First-principles data

We ran DFT (r2SCAN) on In1 Mg2 in Pmmn, orthorhombic and found that its E_above_hull is 9 meV atom⁻¹, its cohesion energy is 2.06 eV per atom, its total density of states (TDOS) at EF is 0.31 per eV per atom, its unenhanced Sommerfeld coefficient γ is 2.19 mJ/(mol K²) and its density ρ is 3.99 g cm⁻³.
We ran r²SCAN+rVV10 on HfBi2 in I4/mcm and found that its E_above_hull is 0.0 meV atom⁻¹, its cohesion energy is 4.14 eV per atom, its total density of states (TDOS) at EF is 0.25 per eV per atom, its unenhanced Sommerfeld coefficient γ is 1.80 mJ/(mol K²), its density ρ is 12.76 g cm⁻³ and its formation energy with SOC is -0.175 eV per atom.
We ran DFT (r2SCAN) on HfCo5P2 in Immm and found that its E_above_hull is 128 meV atom⁻¹, its cohesion energy is 5.10 eV per atom, its total density of states (TDOS) at EF is 0.50 per eV per atom, its unenhanced Sommerfeld coefficient γ is 9.52 mJ/(mol K²), its density ρ is 9.55 g cm⁻³ and its formation energy with SOC is -0.500 eV per atom.
When Ni2Pt9Zn in P4/mmm is calculated with DFT (r2SCAN), the E_above_hull is 13 meV atom⁻¹, the cohesion energy is 5.34 eV per atom, the total density of states (TDOS) at EF is 1.06 per eV per atom, the unenhanced Sommerfeld coefficient γ is 29.9 mJ/(mol K²), the density ρ is 18.59 g cm⁻³ and the formation energy with SOC is -0.168 eV per atom.
We ran DFT (r2SCAN) on Mg3Pd4Ag in R-3m and found that its E_above_hull is 5 meV atom⁻¹, its cohesion energy is 3.64 eV per atom, its total density of states (TDOS) at EF is 0.38 per eV per atom, its unenhanced Sommerfeld coefficient γ is 7.20 mJ/(mol K²) and its density ρ is 8.01 g cm⁻³.
When PdAgZn14 in P4/mmm is calculated with DFT (r2SCAN), the E_above_hull is 46 meV atom⁻¹, the cohesion energy is 1.80 eV per atom, the total density of states (TDOS) at EF is 0.28 per eV per atom, the unenhanced Sommerfeld coefficient γ is 10.6 mJ/(mol K²) and the density ρ is 8.27 g cm⁻³.
We ran DFT (r2SCAN) on Au6 Ba2 Sn1 Zn1 in C2/m, monoclinic and found that its E_above_hull is 74 meV atom⁻¹, its cohesion energy is 3.47 eV per atom, its total density of states (TDOS) at EF is 0.31 per eV per atom, its unenhanced Sommerfeld coefficient γ is 7.2 mJ/(mol K²), its density ρ is 10.52 g cm⁻³ and its formation energy with SOC is -0.527 eV per atom.
When Co1 La4 Sn1 in C2/m, monoclinic is calculated with DFT (r2SCAN), the E_above_hull is 41 meV atom⁻¹, the cohesion energy is 4.32 eV per atom, the total density of states (TDOS) at EF is 0.71 per eV per atom, the unenhanced Sommerfeld coefficient γ is 9.96 mJ/(mol K²), the density ρ is 6.76 g cm⁻³ and the formation energy with SOC is -0.373 eV per atom.
When Fe4 Mg1 Sc1 in F-43m, cubic is calculated with DFT (r2SCAN), the E_above_hull is 75 meV atom⁻¹, the cohesion energy is 4.08 eV per atom, the total density of states (TDOS) at EF is 0.66 per eV per atom, the unenhanced Sommerfeld coefficient γ is 9.30 mJ/(mol K²) and the density ρ is 5.52 g cm⁻³.
We ran DFT (r2SCAN) on La12InSi6 in Im-3 and found that its E_above_hull is 45 meV atom⁻¹, its cohesion energy is 4.69 eV per atom, its total density of states (TDOS) at EF is 0.46 per eV per atom, its unenhanced Sommerfeld coefficient γ is 20.3 mJ/(mol K²) and its density ρ is 5.48 g cm⁻³.
When Ag5 Au4 Sn1 in P-1, triclinic is calculated with DFT (r2SCAN), the E_above_hull is 30 meV atom⁻¹, the cohesion energy is 3.18 eV per atom, the total density of states (TDOS) at EF is 0.28 per eV per atom, the unenhanced Sommerfeld coefficient γ is 6.6 mJ/(mol K²), the density ρ is 13.39 g cm⁻³ and the formation energy with SOC is -0.048 eV per atom.
When La1 Sb2 in Cmce, orthorhombic is calculated with r²SCAN+rVV10, the E_above_hull is 0.0 meV atom⁻¹, the cohesion energy is 4.32 eV per atom, the total density of states (TDOS) at EF is 0.27 per eV per atom, the unenhanced Sommerfeld coefficient γ is 1.92 mJ/(mol K²), the density ρ is 6.90 g cm⁻³ and the formation energy with SOC is -1.049 eV per atom. In experiments on it, the formation enthalpy is -276 kJ/mol (300 K, direct-reaction isoperibol calorimetry).